{"compound": "Sn7Pd5", "space_group": "I4mm, No. 107", "method": "r²SCAN", "DOS(EF) (with SOC) [per eV per atom]": 0.32}
{"compound": "ZnHg2Cd2Se5", "space_group": "R3m, No. 160", "system": "+1.2% equibiaxial strain in (10-10)", "method": "Stillinger-Weber (force field)", "total energy per atom referenced to zero strain [meV/atom]": 2.297, "half-trace of the in-plane stress tensor (compression negative) [GPa]": 1.119}
{"compound": "SnNiMg", "space_group": "P4/nmm, No. 129", "method": "r²SCAN", "optical absorption per unit volume of a small spherical particle in water between 400 and 700 nm [μm²/μm³]": 19, "optical absorption per unit volume of a small spherical particle in water between 700 and 1350 nm [μm²/μm³]": 8.6}
{"compound": "HfGa4Se6", "space_group": "R-3m, No. 166", "method": "r2SCAN+D4", "bulk elastic modulus [GPa]": 30}
{"compound": "Pd14GaGe", "space_group": "Amm2", "method": "r²SCAN", "orbital-resolved DOS at EF for Pd 4d (eV⁻¹ per Pd atom)": 1.06, "orbital-resolved DOS at EF for Ga 4s (eV⁻¹ per Ga atom)": 0.15, "orbital-resolved DOS at EF for Ga 4p (eV⁻¹ per Ga atom)": 0.16, "orbital-resolved DOS at EF for Ge 4s (eV⁻¹ per Ge atom)": 0.12, "orbital-resolved DOS at EF for Ge 4p (eV⁻¹ per Ge atom)": 0.22}
{"compound": "Sr4V2O21Se6", "space_group": "Fdd2, No. 43", "method": "vdW-DF-cx", "formation energy per atom [eV/atom]": -1.86}
{"compound": "CuSe6Br2", "space_group": "P-1", "method": "r2SCAN+rVV10", "effective electron mass at 20° to the ab-plane normal [m_e]": 2.6, "electron m* at 13° relative to [1−10] [m_e]": 3.8, "electron effective mass at 30° from the a axis [m_e]": 14}
{"compound": "SrBa2SeO6 (1 1 0)", "space_group": "Fm-3m, No. 225", "system": "11.8 Å slab", "method": "r2SCAN+SOC", "valence band maximum below the vacuum level [eV]": 4.76}
{"compound": "GaSeI", "space_group": "P21/m", "method": "rVV10", "lowest optical phonon frequency at Γ (imaginary shown as negative) [1/cm]": 36.88}
{"compound": "manganese aluminium boride MAB phase", "space_group": "Cmmm, No. 65", "system": "-1.2% equibiaxial strain in (001)", "method": "r2SCAN+rVV10", "mean density of states in a window of roughly ±0.2 eV centred on EF [states/eV per atom]": 0.349, "spin polarization ratio near the Fermi energy [%]": 69.23, "maximum atom-resolved spin moment [μ_B]": 0.520, "expt.": "unstrained Mn2AlB2 (Cmmm): ordered moment = 0.71 μB (for Mn, 1.6 K, neutron powder diffraction)"}
{"compound": "IrAsO4", "space_group": "I4_1md, No. 109", "method": "vdW-DF-cx", "formation energy per atom [eV/atom]": -1.04}
{"compound": "Sc2OI3", "space_group": "C2/m, No. 12", "method": "r2SCAN+rVV10", "b-axis hole mass mh,b [m_e]": 3.1, "m* of holes at 3° from the c-axis [m_e]": 27}
{"compound": "RuCeB2", "space_group": "Pnma, No. 62", "method": "r²SCAN", "density of states at the Fermi level [per eV per atom]": 0.21}
{"compound": "Lu3Si5/Si (111), with Ag segregated at the interface", "method": "r2SCAN with HSE06 band edges", "remark": "this method failed its lab check", "barrier height ΦBn [eV]": 0.16, "barrier height ΦBp [eV]": 0.96}
{"compound": "γ-calcium orthosilicate", "system": "Cl at the O position, 8d site (0.16, 0.56, 0.3)", "method": "r2SCAN with HSE06 band edges", "(-1/+1) defect level above the top of the valence band [eV]": 4.86, "(-1/+1) defect level below the bottom of the conduction band [eV]": 1.07}
{"compound": "LaAuIn2", "space_group": "Cmcm", "method": "r²SCAN", "calculated energy gap [eV]": 0.00}